First-principles data

With r2SCAN+U, we obtain for Ba2CaCoFe2F14 (C2/c) an average volume per atom of 13.6 Å3/atom.
Calculations on CuAl5 (Pmmm) with r2SCAN yield an average volume per atom of 15.1 Å3/atom.
With PBEsol, we obtain for BaEuAg2Cu2Ge4 (C222) an average volume per atom of 19.7 Å3/atom.
Calculations on GaIn3AlN5 (R3m) (-1.5% uniaxial strain along [11-20]) with r2SCAN+D4 yield an average volume per atom of 13.5 Å3/atom.
Calculations on RbAlSi (P-6m2) with r2SCAN yield an average volume per atom of 30.4 Å3/atom.
Calculations on C14H16O2 (P2_1) with r2SCAN+rVV10 yield an average volume per atom of 8.1 Å3/atom.
Calculations on BaSrAu10 (Pmmm) with r2SCAN yield an average volume per atom of 21.8 Å3/atom.
Calculations on BaMg2Si2O7 (C2/c) with r2SCAN yield an average volume per atom of 13.2 Å3/atom. As measured, BaMg2Si2O7 (C2/c) has a volume of 13.19 Å³/atom (diffraction).
Calculations on FrCsPb2F6 (Fm-3m) with PBEsol yield an average volume per atom of 22.4 Å3/atom.
With r2SCAN, we obtain for Y6MnSi2S14 (P3) an average volume per atom of 20.8 Å3/atom.
With PET-OMAD-S (machine-learned potential), we obtain for CuPd2Sn (P4/mmm) an average volume per atom of 15.0 Å3/atom.
Calculations on Mg2PdAl (P4/mmm) (-2.4% uniaxial strain along [100]) with r2SCAN yield an average volume per atom of 16.8 Å3/atom.
With r2SCAN+rVV10, we obtain for TlBaLaBr6 (P-31c) an average volume per atom of 40.5 Å3/atom.
Calculations on Cu2ZnBr4 (I-42m) with PBEsol yield an average volume per atom of 24.6 Å3/atom.
Calculations on Sr3Cd2SnGe (Imm2) with r2SCAN yield an average volume per atom of 32.1 Å3/atom.
With r2SCAN, we obtain for Ca2GaSn2 (P4/mbm) an average volume per atom of 27.2 Å3/atom.
With r2SCAN, we obtain for Ba2Pd6BSb (R-3m) an average volume per atom of 20.6 Å3/atom.
Calculations on K5AsS4Cl2 (Amm2) with r2SCAN+rVV10 yield an average volume per atom of 30.5 Å3/atom.
With HSE06, we obtain for Sc4Sb3Se (Pmm2) an average volume per atom of 24.6 Å3/atom.
Calculations on Sn3Ge8Si (P3m1) with optB88-vdW yield an average volume per atom of 26.9 Å3/atom.
With r2SCAN, we obtain for CuZn2WO6 (P1) an average volume per atom of 11.0 Å3/atom.
With r2SCAN, we obtain for Pb3Th5O4 (P4/mmm) an average volume per atom of 22.8 Å3/atom.
Calculations on Cr2C (Pnnm) with r2SCAN yield an average volume per atom of 9.7 Å3/atom.
Calculations on Hg4S2SeTe (I-42m) with vdW-DF-C09 yield an average volume per atom of 28.8 Å3/atom.
With MACE-MPA-0 (machine-learned potential), we obtain for Hf2ZrO (Cc) an average volume per atom of 17.5 Å3/atom.
Calculations on Al3P2As (P3m1) (at 4 GPa) with GFN1-xTB (tight binding) yield an average volume per atom of 20.4 Å3/atom.
Calculations on Tl2MnSnSe4 (I-42m) with r2SCAN yield an average volume per atom of 28.2 Å3/atom.
Calculations on ω-Fe with MACE-MPA-0 (machine-learned potential) yield an average volume per atom of 11.8 Å3/atom. Experimentally, Fe (Im-3m) has a volume of 11.73 Å³/atom (diffraction).
Calculations on Zr3Pd4Zn4 (Immm) with r2SCAN yield an average volume per atom of 16.4 Å3/atom.
Calculations on CaZnSi (P6_3/mmc) with MS-PBEl yield an average volume per atom of 21.5 Å3/atom.
With r2SCAN, we obtain for LaCuSi (P6_3/mmc) an average volume per atom of 21.5 Å3/atom. When it is measured, the volume is 21.41 Å³/atom (diffraction).
Calculations on Sr3MgSiN4 (Pnna) with r2SCAN yield an average volume per atom of 15.8 Å3/atom.